DFT results

Compound  Space group  System  Method  Remark  Result  experiment
Ni2V2O7  P21/c  at 300 K  r2SCAN+U  -  frequency at which the normalised accumulated lattice thermal conductivity reaches 50% 67 cm⁻¹; frequency at which the normalised accumulated lattice thermal conductivity reaches 90% 118 cm⁻¹  -
Mg3 Se2 Te3 Zn2  #160  +1% isotropic strain within the (10-10) plane  PET-MAD-S 1.6 (machine-learned potential)  -  atomic volume 29.2 A^3/atom  -
manganese indium fluoride MnIn2F6  #2  -  r2SCAN+U  -  principal component of the electric field gradient at the manganese site -6.35 ×10²¹ V/m²; electric field gradient asymmetry η at the manganese nucleus 0.56; magnitude of CQ(Mn) 50.6 MHz; frequency of the uppermost Mn NQR line 14.4 MHz; principal component of the electric field gradient at the indium site -20.2 ×10²¹ V/m²; electric field gradient asymmetry η at the indium nucleus 0.58  -
NaYS2(0001)/rhombohedral GeTe(11-20) heterojunction  -  -  r2SCAN+rVV10 with HSE06 band edges  -  conduction band offset (NaYS2 relative to GeTe) 2.58 eV  -
ordered In0.75Ga1.25O3  #230  Cu at an interstitial site  r2SCAN, against HSE06's band edges  -  energy separation between the deepest defect level and the nearest band edge 1.43 eV  -
L10 VRh  -  -  DFT (LDA)  -  atomic volume 12.9 A^3/atom  volume 13.58 Å³/atom (diffraction)
intermetallic Zr8Co2NiPt  #89  -  PET-OMat-S (machine-learned potential)  without LO-TO splitting  maximum zone-center phonon frequency (no LO-TO splitting) 204 cm⁻¹  -
Cu2TcF6  P-31m  -  DFT (r2SCAN)  -  volumetric mass density 5.14 g cm⁻³; formation energy with respect to competing phases 106 meV per atom; cohesive energy Ec 4.02 eV/atom  -
cerium titanium oxide CeTiO4  #13  -  r2SCAN + SOC  -  SOC-induced valence-band spin splitting 0.00 meV; k-linear spin-splitting coefficient of the valence band 0.00 eV Å; conduction-band spin splitting 0.00 meV; spin-splitting coefficient αCB 0.00 eV Å  -
Ba2 Ca2 P2 Se1  #139  -  r2SCAN+rVV10  -  rate of change of the band gap with pressure -53.4 meV/GPa; computed derivative of the band gap with respect to ln V 2.16 eV; computed change in the smallest direct energy gap per unit volumetric strain 1.69 eV; K 40.5 GPa  -
As1 Cu3 F6 O2  #12  -  r2SCAN+U+rVV10  -  net magnetization 0.17 μB per atom  -
strontium copper platinum oxide Sr3CuPtO6  #15  -  r2SCAN + SOC  -  Cu orbital magnetic moment (spin quantization axis along [1 0 −0.09]) 0.020 Bohr magnetons; Cu orbital magnetic moment (spin quantization axis along [0.07 0 1]) 0.021 Bohr magnetons  -
anti-Ruddlesden-Popper Sr4Sb2O  -  p-type conduction  r2SCAN + SOC  -  thermoelectric power (TEP) at 300 K with doping of 1e+18 per cubic centimetre 449 uV/K; thermoelectric power (TEP) at 300 K with doping of 1e+19 per cubic centimetre 261 uV/K; thermoelectric power (TEP) at 300 K with doping of 1e+20 per cubic centimetre 110 uV/K; thermoelectric power (TEP) at 300 K with doping of 1e+21 per cubic centimetre 23 uV/K  -
melilite-type Sr2CuSi2O7  -  -  DFT (r2SCAN)  -  average vibrational frequency of the strontium atoms 126 cm⁻¹; average vibrational frequency of the copper atoms 179 cm⁻¹; average vibrational frequency of the silicon atoms 587 cm⁻¹; average vibrational frequency of the oxygen atoms 467 cm⁻¹  -
strontium calcium palladium oxide Sr7CaPd2O12  #155  temperature: 600 K  DFT (r2SCAN)  -  κph ∥ a 2.0 W m-1 K-1; b-axis lattice thermal conductivity 2.0 W m-1 K-1; lattice thermal conductivity along the c axis 2.6 W m-1 K-1  -
lanthanum iridium oxide La3Ir2O  #15  -  DFT (r2SCAN)  -  bare Drude plasma energy 1.95 eV; minimum Drude plasma frequency over polarization directions 1.73 eV; lowest plasmon energy ħω_pl 12.19 eV; solar absorptance of an opaque sample 53 %; T_vis of a 10 nm film 32 %; spectral width of the hyperbolic regime 0.00 eV  -
intermetallic Sc2Pt3Cu3  #47  -  DFT (r2SCAN)  -  bare Drude plasma energy 4.22 eV; minimum Drude plasma frequency over polarization directions 3.82 eV; lowest plasmon energy ħω_pl 12.68 eV; solar absorptance of an opaque sample 42 %; T_vis of a 10 nm film 18 %; spectral width of the hyperbolic regime 0.00 eV  -
As1 F6 In1  #148  p-type conduction  HSE06 + SOC  The holes are so heavy that they may hop rather than move in bands, which the calculation assumes  thermoelectric power (TEP) at 600 K with doping of 1e+18 per cubic centimetre 840 uV/K; thermoelectric power (TEP) at 600 K with doping of 1e+19 per cubic centimetre 642 uV/K; thermoelectric power (TEP) at 600 K with doping of 1e+20 per cubic centimetre 443 uV/K; thermoelectric power (TEP) at 600 K with doping of 1e+21 per cubic centimetre 243 uV/K  -
Be2V2O7  C2/c  -  hybrid DFT (HSE06)  -  computed band gap 4.39 eV  -
LiUO2(PO4)·4H2O  #85  -  r2SCAN+rVV10 shifted to the HSE06 gap  -  long-wavelength refractive index 1.60; ε∞ 2.56; n(589 nm) 1.62; long-wavelength birefringence 0.090; optical anisotropy Δn (589 nm) 0.088; Abbe value 50  -
theta-alumina  -  pair made of an O vacancy defect and H at an interstitial site  DFT (r2SCAN)  -  pair binding energy for (Vac_O-H_i)^••• from Vac_O^•• + H_i^• (positive = bound) -0.61 eV; pair binding energy for (Vac_O-H_i)′ from Vac_O^× + H_i′ (positive = bound) 0.06 eV  -
(11-20)-oriented B8 magnesium telluride surface  -  8.4 Å thick  hybrid DFT (HSE06)  -  computed band gap 2.58 eV  bulk MgTe (F-43m): band gap 3.6 eV
intermetallic SrAu2InGa  #129  -  DFT (r2SCAN)  -  E_f -0.60 eV/atom  -
rubidium beryllium oxide Rb2BeO2  #12  -  DFT (r2SCAN)  elastically unstable  C11 42.9 GPa; C12 11.8 GPa; C13 12.0 GPa; C22 56.6 GPa; C23 27.5 GPa; C33 46.1 GPa  -